Y₂RuI₂ (P2₁/m), NSP calculation by r2SCAN+rVV10 -> formation energy -0.92 eV per atom
BaCaCdP2 (Cmc21) by HSE06 -> calculated band gap 1.64 eV
Hf₂ZrC₃ (P-3m1) by PBEsol -> volume 12.4 Å³ per atom
MoSSe (P6₃mc), two-dimensional crystal, 1 monolayer by LDA -> cleavage energy 0.33 J/m²
AuSnSb (P6₃/mmc) by PBEsol -> net magnetic moment 0.00 μB per atom
zincblende boron nitride, -1% biaxial strain parallel to (111) by PBEsol -> volume 5.8 Å³ per atom [experiment: unstrained BN (F-43m): volume = 5.91 Å³/atom (diffraction)]
CaMg₃B₄ (P-6m2), wavelength: 633, thickness: 10 by PBEsol -> redness a* 3, yellowness b* 2, chroma C* 4, share of sunlight that a flat surface absorbs 35 %, transmittance of daylight through a film 10 nm thick 22 %, width of the hyperbolic range of photon energy 0.42 eV
MoSi2-type Hf₂Cu (I4/mmm), (001) surface, alternative termination by r2SCAN+rVV10 -> work function 4.47 eV
HfNi₄Ga₃ (P4/mmm) by r2SCAN -> density 10.03 g/cm³, cohesive energy 4.61 eV/atom, states at Fermi level 0.47 per eV per atom
ordered In₀.₅Ga₀.₅S (R3m), two-dimensional crystal, 3-layer-thick film by PBE+D3(BJ) -> cleavage energy 0.31 J/m²
titanium (P6/mmm), at a pressure of 4 GPa by GFN1-xTB (tight binding) (remark: without LO-TO splitting) -> highest zone-center phonon frequency 294 cm⁻¹
ZrBeB (P-6m2) by r2SCAN -> density 5.23 g/cm³, cohesive energy 5.86 eV/atom, states at Fermi level 0.35 per eV per atom
HoPdHS (P4/nmm) by r2SCAN -> density 8.76 g/cm³, states at Fermi level 0.058 per eV per atom
Lu₃InB (Pm-3m) by r2SCAN -> density 9.25 g/cm³, energy above competing phases 73 meV/atom, cohesive energy 4.72 eV/atom, states at Fermi level 0.80 per eV per atom
MoReO₆ (Fm-3m) by r2SCAN -> volume 13.4 Å³ per atom
SrNi₂F₆ (Fm-3m) by r2SCAN linear response -> magnon bandwidth by linear response 127 meV, Curie-Weiss temperature by linear response -465 K, magnon speed by linear response 43.9 km/s
Ni₃IrTa₂Te₄ (P2₁/m) by r2SCAN+rVV10 -> net magnetic moment 0.00 μB per atom
PdCr3O8 (C2/m) by r2SCAN -> volume 12.2 Å³ per atom
LiCo3Ge2O8 (C2/c) by r2SCAN+U -> net magnetic moment 0.00 μB per atom
scandium niobate (Pc) by r2SCAN -> volume 11.0 Å³ per atom
PdPtAl (Pnma) by PBE -> density 12.27 g/cm³, energy above competing phases -29 meV/atom, cohesive energy 5.09 eV/atom, states at Fermi level 0.46 per eV per atom
alpha-mercuric iodide (P4₂/nmc) by DD-RSH-CAM with spin-orbit coupling -> calculated band gap 2.40 eV [experiment: band gap = 2.13 eV (tetragonal, 300 K, direct)]
SnGeBi₄Te₈ (Cm), two-dimensional crystal, 2-layer-thick film by PET-OMAD-S+D3(BJ) (machine-learned potential) -> cleavage energy 0.78 J/m²
GeZn₂O₃ (Cm) by PBEsol -> hole mass (harmonic mean over directions) 1.615 m_e